Calculated properties

We ran r2SCAN meta-GGA on ZrNbGe2O8 (Immm) (at 5 GPa) and found that its lattice constant a is 5.946 Å, its cell parameter along the b axis is 6.547 Å, its c is 6.556 Å, its density is 5.952 g/cm^3, its average nearest-neighbor distance is 1.915 Å and its average nearest-neighbor distance at the 6-coordinate Nb site is 2.023 Å.
When cation-ordered rock-salt lithium orthoniobate is calculated with r2SCAN meta-GGA, the lattice constant a is 8.396 Å. Measurements on it find a = 8.433 Å (cubic, powder X-ray diffraction).
When antifluorite rubidium sulfide (Fm-3m) is calculated with r2SCANh, the lattice constant a is 7.761 Å. In the lab, it shows a = 7.64 Å (CaF2 type (C1)).
When CaZn2N2 (P-3m1) is calculated with r2SCAN+D3, the lattice constant a is 3.424 Å and the c is 5.943 Å. Experiment gives it a = 3.464, c = 6.01 Å (powder X-ray diffraction).
We ran r2SCAN meta-GGA on Ga substituting for Cd in CdHgTe2 (I-42d) (1 in 8) and found that its lattice constant a is 6.613 Å, its c is 12.93 Å, its ⟨d⟩ from the doped site to its 4 NNs is 2.697 Å and its relative change in volume per atom is -0.199 %.
We ran r2SCAN meta-GGA on a Ni atom occupying a Zn lattice site (Ni(Zn)) (next to 4 Au and 4 Zn) in ZrAuZn2 (F-43m) (1 in 16) and found that its lattice constant a is 6.449 Å, its ⟨d⟩ from the doped site to its 8 NNs is 2.714 Å and its relative change in volume per atom is -0.943 %.
When Fe5Ge2 (Ibam) is calculated with DFT (PBEsol), the lattice constant a is 5.662 Å, the cell parameter along the b axis is 11.14 Å, the c is 5.266 Å, the density is 8.491 g/cm^3, the average nearest-neighbor distance is 2.429 Å and the minimum first-shell coordination distance d_min of Fe is 2.423 Å.
We ran r2SCAN meta-GGA on Heusler Ni2HfAl and found that its lattice constant a is 6.044 Å. As measured, it has a = 6.08 Å.
We ran B3LYP on defect chalcopyrite HgIn2Te4 (I-4) and found that its lattice constant a is 6.528 Å and its c is 12.852 Å. Experiment gives it a = 6.17, c = 12.3 Å (defect chalcopyrite, 298 K).
We ran r2SCAN meta-GGA on Cu2HgSnSe2S2 (Fmm2) (+0.8% biaxial strain in the (001) plane) and found that its lattice constant a is 8.153 Å, its cell parameter along the b axis is 8.164 Å, its c is 11.11 Å, its density is 6.006 g/cm^3, its average nearest-neighbor distance is 2.397 Å and its minimum first-shell coordination distance d_min of Cu is 2.306 Å.
When N substituting for O (site 1 of 2) in AcCd2BiO6 (R3) (1 in 18) is calculated with r2SCAN meta-GGA, the lattice constant a is 5.859 Å, the c is 15.45 Å, the ⟨d⟩ from the doped site to its 4 NNs is 2.412 Å and the relative change in volume per atom is 0.452 %.
We ran DFT (PBEsol) on Fe7Ni (P2/m) and found that its lattice constant a is 2.416 Å, its cell parameter along the b axis is 7.930 Å, its c is 4.637 Å, its density is 8.535 g/cm^3, its average nearest-neighbor distance is 2.416 Å and its β (conventional cell) is 99.99 degrees.